At the DFT (PBEsol) level, BaMn2Sn2 (I4/mmm) (remark: doubtful: a reported test of magnetic order or of stability may not show what is said of it; without LO-TO splitting) shows a highest Γ-point phonon frequency of 213 cm-1.
According to DFT (PBEsol), Cu$_{8}$W (I4/mmm, tetragonal) (remark: without LO-TO splitting) has a highest Γ-point phonon frequency of 274 cm-1.
At the DFT (r2SCAN) level, Y6UO12 (R-3) (remark: without LO-TO splitting) shows a highest Γ-point phonon frequency of 729 cm-1.
At the DFT (PBEsol) level, RhZnScO$_{4}$ (Imma, orthorhombic) (-0.75% biaxial strain in the (100) plane) (remark: without LO-TO splitting) shows a highest Γ-point phonon frequency of 642 cm-1.
According to r2SCAN+U, CrTmTeO$_{6}$ (P$\bar{3}$1c, trigonal) (remark: without LO-TO splitting) has a highest Γ-point phonon frequency of 749 cm-1.
According to DFT (r2SCAN), Ca2HfSnO6 (P21/c) (remark: without LO-TO splitting) has a highest Γ-point phonon frequency of 765 cm-1.
At the r2SCAN+U level, Mo$_{2}$Si$_{4}$O$_{23}$P$_{4}$ (P$\bar{1}$, triclinic) (remark: without LO-TO splitting) shows a highest Γ-point phonon frequency of 1262 cm-1.
According to r2SCAN+rVV10, Mo$_{3}$S$_{5}$Se (R3, rhombohedral) (on the lattice of Zr3S5Se) (remark: without LO-TO splitting) has a highest Γ-point phonon frequency of 448 cm-1.
At the PET-OMat-S (machine-learned potential) level, Al$_{2}$TlIn$_{2}$Sb$_{5}$ (Imm2, orthorhombic) (at 6 GPa) (remark: without LO-TO splitting) shows a highest Γ-point phonon frequency of 341 cm-1.
According to r2SCAN+rVV10, Ca$_{3}$As$_{2}$ (P$\bar{3}$m1, trigonal) (remark: without LO-TO splitting) has a highest Γ-point phonon frequency of 231 cm-1.
According to r2SCAN+U, olivine Mn$_{2}$GeO$_{4}$ (remark: without LO-TO splitting) has a highest Γ-point phonon frequency of 763 cm-1.
According to DFT (PBEsol), CuIrCa$_{2}$C (P4/mmm, tetragonal) (remark: without LO-TO splitting) has a highest Γ-point phonon frequency of 839 cm-1.
According to DFT (r2SCAN), KH$_{3}$F$_{4}$ (R$\bar{3}$c, rhombohedral) (remark: without LO-TO splitting) has a highest Γ-point phonon frequency of 3188 cm-1.
At the MACE-MPA-0 (machine-learned potential) level, hexagonal-diamond Ge (P6$_{3}$/mmc, hexagonal) (+2% uniaxial strain along [1-100]) (remark: without LO-TO splitting) shows a highest Γ-point phonon frequency of 272 cm-1. Experiment gives unstrained Ge (4-layer polytype, P63/mmc) a highest zone-centre phonon of 299 cm⁻¹ (powder, Raman).
According to PET-OMat-S (machine-learned potential), YPd5Te (P4/mmm) (remark: without LO-TO splitting) has a highest Γ-point phonon frequency of 184 cm-1.
According to hybrid DFT (HSE06), Zn$_{2}$LaMg$_{2}$ (I4/mmm, tetragonal) (-3% biaxial strain in the (110) plane, other dimensions held) (remark: without LO-TO splitting) has a highest Γ-point phonon frequency of 291 cm-1.
According to MACE-MPA-0 (machine-learned potential), VW$_{3}$Si$_{2}$C$_{6}$ (P3m1, trigonal) (remark: without LO-TO splitting) has a highest Γ-point phonon frequency of 710 cm-1.
At the HSE06+D3 level, YFI2 (P63/mmc) (-3% biaxial strain in the (11-20) plane) (remark: without LO-TO splitting) shows a highest Γ-point phonon frequency of 312 cm-1.
According to MACE-MPA-0 (machine-learned potential), In$_{2}$Ba (Imma, orthorhombic) (+1.5% biaxial strain in the (001) plane, other dimensions held) (remark: without LO-TO splitting) has a highest Γ-point phonon frequency of 122 cm-1.
At the DFT (PBEsol) level, delafossite AlAgO$_{2}$ (R$\bar{3}$m, rhombohedral) (+1.6% biaxial strain in the (0001) plane) (remark: without LO-TO splitting) shows a highest Γ-point phonon frequency of 684 cm-1. Measurements on unstrained AlAgO2 (3-layer polytype, R-3m) find a highest zone-centre phonon of 711 cm⁻¹ (powder, Raman).
According to DFT (PBEsol), ordered Cd$_{0.5}$Zn$_{0.5}$Se$_{0.5}$Te$_{0.5}$ (I2$_{1}$2$_{1}$2$_{1}$, orthorhombic) (at 4 GPa) (remark: without LO-TO splitting) has a highest Γ-point phonon frequency of 230 cm-1.
According to DFT (r2SCAN), super-Cmcm InSb (remark: without LO-TO splitting) has a highest Γ-point phonon frequency of 159 cm-1. In experiments on InSb (F-43m), the highest zone-centre phonon is 179.5 cm⁻¹ (300 K, THz-TDS and far-FTIR reflectivity).
According to DFT (PBEsol), Cs4Li4PoTe3 (I4mm) (remark: without LO-TO splitting) has a highest Γ-point phonon frequency of 306 cm-1.
At the PET-MAD-S 1.6 (machine-learned potential) level, Sc$_{2}$GeS (R$\bar{3}$m, rhombohedral) (remark: without LO-TO splitting) shows a highest Γ-point phonon frequency of 283 cm-1.
At the r2SCAN+rVV10 level, BaAg2GeSeS3 (Cm) (remark: has imaginary modes; without LO-TO splitting) shows a highest Γ-point phonon frequency of 391 cm-1.
According to DFT (r2SCAN), Cr$_{3}$MnCu$_{2}$Se$_{8}$ (R$\bar{3}$m, rhombohedral) (remark: without LO-TO splitting) has a highest Γ-point phonon frequency of 286 cm-1.
At the DFT (r2SCAN) level, PrRhSn (P-62m) (remark: without LO-TO splitting) shows a highest Γ-point phonon frequency of 189 cm-1.
At the DFT (r2SCAN) level, spinel Al$_{2}$ZnS$_{4}$ (remark: without LO-TO splitting) shows a highest Γ-point phonon frequency of 442 cm-1.
According to DFT (PBEsol), WTa$_{2}$SiC$_{4}$ (P3m1, trigonal) (remark: without LO-TO splitting) has a highest Γ-point phonon frequency of 727 cm-1.
At the DFT (PBEsol) level, ZnNaAgSiTe$_{4}$ (I$\bar{4}$, tetragonal) (remark: without LO-TO splitting) shows a highest Γ-point phonon frequency of 351 cm-1.
At the DFT (PBEsol) level, Cs2AuF (R-3m) (remark: without LO-TO splitting) shows a highest Γ-point phonon frequency of 145 cm-1.
At the vdW-DF3-opt2 level, MgSr$_{2}$BaSi$_{2}$O$_{8}$ (P$\bar{3}$m1, trigonal) (remark: without LO-TO splitting) shows a highest Γ-point phonon frequency of 983 cm-1.